{"formula": "In₂Pd₄Sc₃", "sg": "P3̄m1", "xc": "r2SCAN meta-GGA", "ΔE_hull [meV per atom]": 61, "energy of cohesion [eV/atom]": 4.51, "density of states at the Fermi energy [per eV per atom]": 0.61, "γ_bare [mJ/(mol K²)]": 12.87, "ρ [g/cm3]": 8.09}
{"formula": "GaN", "sg": "Cmc2₁", "xc": "GGA-PBEsol", "orientation-averaged linear thermal expansion coefficient α_L(300 K) [10⁻⁶/K]": 3.734, "Grüneisen constant γ at 300 K": 0.813, "Cp (300 K) [J/(mol K)]": 35.64, "entropy at 298.15 K [J/(mol K)]": 33.00, "experiment": "GaN (P63mc): heat capacity = 36 J/(mol K), standard entropy = 36.4 J/(mol K) (at 298 K, by low-temperature heat-capacity calorimetry); GaN (hexagonal, P63mc): linear thermal expansion coefficient = 5.59 10⁻⁶/K (used for in-plane mismatch)"}
{"formula": "Zr₅SrO₁₁", "sg": "Cmcm", "xc": "r2SCAN, harmonic, at constant volume", "molar heat capacity at constant volume at 298 K (harmonic, r²SCAN) [J/(mol K)]": 330}
{"formula": "Am₆NpO₁₂", "sg": "R3̄", "xc": "r2SCAN+U", "ΔE_hull [meV per atom]": 0.0, "density of states at the Fermi energy [per eV per atom]": 0.47, "γ_bare [mJ/(mol K²)]": 21.1, "ρ [g/cm3]": 10.94, "Fermi-level DOS including spin-orbit effects [per eV per atom]": 0.60}
{"formula": "Ga₃CuCa₃Si₂", "sg": "P6̄2m", "xc": "r2SCAN meta-GGA", "ΔE_hull [meV per atom]": 109, "energy of cohesion [eV/atom]": 3.57, "density of states at the Fermi energy [per eV per atom]": 0.18, "γ_bare [mJ/(mol K²)]": 3.87, "ρ [g/cm3]": 4.21}
{"formula": "IrNdGe", "sg": "Pnma", "xc": "r2SCAN meta-GGA", "remark": "4f levels left out", "ΔE_hull [meV per atom]": 11, "density of states at the Fermi energy [per eV per atom]": 0.56, "γ_bare [mJ/(mol K²)]": 3.96, "ρ [g/cm3]": 11.29, "ΔE_f with SOC [eV/atom]": -0.904}
{"formula": "In₂PtPd₃", "sg": "Cmmm", "xc": "r2SCAN meta-GGA", "ΔE_hull [meV per atom]": 41, "energy of cohesion [eV/atom]": 4.31, "density of states at the Fermi energy [per eV per atom]": 0.31, "γ_bare [mJ/(mol K²)]": 4.32, "ρ [g/cm3]": 12.45, "ΔE_f with SOC [eV/atom]": -0.504}
{"formula": "In₆ScEu", "sg": "P4/mmm", "xc": "r2SCAN meta-GGA", "ΔE_hull [meV per atom]": 0.0, "energy of cohesion [eV/atom]": 3.02, "density of states at the Fermi energy [per eV per atom]": 0.47, "γ_bare [mJ/(mol K²)]": 8.88, "ρ [g/cm3]": 7.59}